{"formula": "calcium-ferrite-type CaGa2O4", "sg": "Pnma", "case": "V_O^{0}, site 4c at 0.08 0.25 0.57, O-rich", "xc": "r²SCAN", "defect formation energy (no ionic relaxation) [eV]": 5.91, "total moment difference (final − initial) [μB]": 0.0}
{"formula": "Hf2RhCu3", "sg": "P4mm", "xc": "r²SCAN", "EFG tensor eigenvalue V_zz for Rh [×10²¹ V/m²]": -9.47, "EFG asymmetry (Rh)": 0.00}
{"formula": "β-Al0.75Ga1.25O3/β-Al0.5Ga1.5O3 on β-Ga2O3(010)", "xc": "a dielectric-dependent hybrid + spin-orbit coupling", "remark": "this method failed a lab check: barrier for holes", "ΔE_v (β-Al0.75Ga1.25O3 relative to β-Al0.5Ga1.5O3) [eV]": -0.062}
{"formula": "amorphous Ge31Si22Te30Se17", "xc": "r²SCAN", "remark": "a learned potential made the glass", "static dielectric constant": 14.031}
{"formula": "rubidium aluminum sulfide (Rb3AlS3)", "sg": "C2/m", "xc": "r2SCAN+rVV10", "energy above the ground-state hull [meV per atom]": 0.0, "cohesion energy [eV/atom]": 3.70, "density [g cm⁻³]": 2.93}
{"formula": "LiTl2SbS4", "sg": "I-4", "xc": "r2SCAN+rVV10 shifted to the HSE06 gap", "refractive index in the long-wavelength limit": 2.50, "optical permittivity ε_opt": 6.23, "refractive index n (λ = 589 nm)": 2.71, "static electronic birefringence": 0.146, "Δn at 589 nm": 0.196, "direct absorption onset at α = 1 μm⁻¹ [eV]": 2.77}
{"formula": "Sc5Pb3 on 4H-SiC(000-1)", "xc": "r2SCAN with HSE06 band edges", "remark": "this method failed its lab check", "φ_Bn [eV]": 0.98, "φ_Bp [eV]": 2.16}
{"formula": "intermetallic HfIrCu", "sg": "Cmcm", "xc": "r2SCAN+rVV10", "heat of formation [eV/atom]": -0.66}
{"formula": "film of Ni (111) on HfO2 (111) (baddeleyite structure)", "xc": "r2SCAN+rVV10", "remark": "this method failed a lab check: a work of adhesion's change between two substrates", "work of interfacial separation per unit area [J/m2]": 1.51, "adhesion work (no more than twice the surface energy of the metal) [J/m2]": 1.51, "θ_c [deg]": 113}
{"formula": "silver indium telluride (AgIn5Te8)", "sg": "F-43m", "xc": "r2SCAN+rVV10", "cell volume per atom [A^3/atom]": 32.6}
{"formula": "zirconium telluride (Zr3Te)", "sg": "I-4", "case": "(1 0 1) slab, outermost layer Te, subsurface Zr", "xc": "r²SCAN", "work function [eV]": 3.58}
{"formula": "intermetallic Ta3Sn", "sg": "Pm-3n", "case": "-1.2% biaxial strain in the (001) plane", "xc": "GGA-PBEsol", "cell volume per atom [A^3/atom]": 18.0, "measured": "unstrained Ta3Sn (Pm-3n): volume 18.36 Å³/atom (diffraction)"}
{"formula": "Cu3S2Cl2", "sg": "P2/m", "xc": "r²SCAN", "mean atoms-in-molecules (AIM) charge on Cu [e]": 0.69, "mean atoms-in-molecules (AIM) charge on S [e]": -0.39, "mean atoms-in-molecules (AIM) charge on Cl [e]": -0.65}
{"formula": "barium gold arsenide (Ba2AuAs2)", "sg": "C2/m", "xc": "HSE", "computed electronic band gap E_g with SOC included [eV]": 0.00}
{"formula": "rubidium hafnium molybdenum nitride (Rb2HfMoN4)", "sg": "I-4", "xc": "r²SCAN", "splitting of the top two valence bands [eV]": 0.00}
{"formula": "Rb3FeBr5", "sg": "Ibam", "xc": "r2SCAN+U+rVV10", "Rb 4p orbital occupancy per atom": 6.0, "VBM-referenced center of mass of the occupied Rb 4p partial DOS [eV]": -9.72, "Fe 3d orbital occupancy per atom": 6.2, "VBM-referenced center of mass of the occupied Fe 3d partial DOS [eV]": -3.71, "Br 4p orbital occupancy per atom": 5.7, "VBM-referenced center of mass of the occupied Br 4p partial DOS [eV]": -1.69}
{"formula": "intermetallic Ru7Pd", "sg": "Im-3m", "xc": "GGA-PBEsol", "lowest Γ-point phonon frequency excluding acoustic modes (imaginary reported as negative) [cm^-1]": -265.9}
{"formula": "intermetallic WFe2Ni", "sg": "P4/mmm", "case": "+1.6% biaxial strain in the (001) plane, other dimensions held", "xc": "PBEsol+DMFT", "largest paramagnetic-state d-shell local moment at long times [μB]": 0.581, "largest instantaneous d-electron local moment [μB]": 1.859, "quasiparticle mass renormalization": 1.751}
{"formula": "silver scandium zirconium selenide (Ag3Sc3ZrSe8)", "sg": "R-3m", "xc": "r2SCAN shifted to the HSE06 gap", "computed blueshift of the absorption onset from the bandgap [eV]": 0.33, "direct absorption onset at α = 10 μm⁻¹ [eV]": 2.48, "direct absorption coefficient at 589 nm [per μm]": 2.5, "ideal solar cell efficiency for a 0.5 μm thick absorber with direct absorption only [%]": 19.5}
{"formula": "Mg2Cd3ZnO6", "sg": "C2", "xc": "DFT-LDA", "remark": "doubtful: it includes the strain energy of another functional's geometry", "heat of formation [eV/atom]": -1.78}
{"formula": "NaHgSbO4", "sg": "I-4", "xc": "r²SCAN", "lowest Γ-point phonon frequency excluding acoustic modes (imaginary reported as negative) [cm^-1]": -46.03, "direction-averaged optical dielectric constant": 3.462, "long-wavelength refractive index n_∞ averaged over polarisation directions": 1.861}
{"formula": "LaTa(PO4)2(SO4)", "sg": "Cc", "xc": "r²SCAN", "ω_max [cm^-1]": 1311, "average phonon wavenumber [cm^-1]": 488, "equivalent Debye temperature for the first phonon frequency moment [K]": 936, "max. phononic bandgap width [cm^-1]": 175, "zero-point energy [meV per atom]": 90.8, "specific isochoric heat capacity c_v at T = 298 K [J/g·K]": 0.458}
{"formula": "lutetium oxide (Lu2O3)", "sg": "R-3c", "xc": "r²SCAN", "optical permittivity ε_opt": 3.98, "ε_ion": 10.4, "real part of the refractive index": 1.99, "birefringence magnitude": 0.057, "below-bandgap Fresnel reflectance": 0.110, "electronic polarizability [Å³ per formula unit]": 8.08, "measured": "Lu2O3 (Ia-3): electronic permittivity 4, refractive index 1.93 (ceramic, at 532 nm)"}
{"formula": "intermetallic HfIrCuIn", "sg": "F-43m", "xc": "r²SCAN", "heat of formation [eV/atom]": -0.48}
{"formula": "Co71P17Nb12 glass", "xc": "r²SCAN", "remark": "a learned potential made the glass; this method failed its lab check", "phononic thermal conductivity k_ph at 300 K [W m-1 K-1]": 0.81}
{"formula": "intermetallic Sc6AlBi2", "sg": "P-62m", "xc": "r²SCAN", "magnetic moment on the aluminum atom [μB]": -0.08}
{"formula": "Zn2TeSe", "sg": "P-4m2", "xc": "HSEsol", "net spin moment [μB per atom]": 0.00}
{"formula": "thallium lead neptunium selenide (Tl3Pb2NpSe6)", "sg": "C2/m", "xc": "r2SCAN+rVV10", "EFG tensor eigenvalue V_zz for Pb [×10²¹ V/m²]": 1.61, "EFG asymmetry (Pb)": 0.33}
{"formula": "Tb6Br7", "sg": "C2/m", "xc": "r2SCAN+rVV10", "remark": "4f moments left out", "logarithmic derivative of the magnetic moment with respect to volume": 0.54, "B [GPa]": 30.9}
{"formula": "silver chromium oxide (Ag3Cr2O8)", "sg": "P21/c", "xc": "r²SCAN", "cell volume per atom [A^3/atom]": 14.5}
{"formula": "Fm-3m NaCl(100) on Fm-3m CeO2(110), fit 2", "xc": "r2SCAN+rVV10", "interface separation energy [J/m2]": 0.400, "smallest cross-interface atomic separation [Å]": 2.47, "interface dipole Δ [eV]": 0.431}
{"formula": "ordered Ga0.8Al0.2P0.4As0.6", "sg": "R3m", "xc": "GFN1-xTB (tight binding)", "remark": "without LO-TO splitting", "highest Γ-point phonon frequency [cm^-1]": 360}